DFT results

- Na₂Sc₂USe₆ (C2/m): r2SCAN+rVV10 shifted to the HSE06 gap calculated onset energy in excess of the band gap Eg 0.08 eV, direct absorption onset at α = 10 μm⁻¹ 3.46 eV, direct absorption coefficient at 589 nm 0.00 per μm, theoretical maximum power conversion efficiency of a 0.5 μm thick solar cell from direct absorption 11.4 %
- Li₄HfIrO₆ (C2): HSE06 hybrid DFT calculated band gap 1.5 eV
- CaPb₃Se₄ (Pm3̄m): G0W0 from HSE06 with spin-orbit coupling E_inv (G0W0, negative for inverted bands) 0.42 eV, energy margin of the topological classification (G0W0) 0.42 eV, lasting inversion energy from one-shot GW 0.42 eV
- C3H12Ga2N2Se7 (P21): r2SCAN+rVV10 volume 14 Å³/atom [measured: volume = 14.55 Å³/atom (293 K, diffraction)]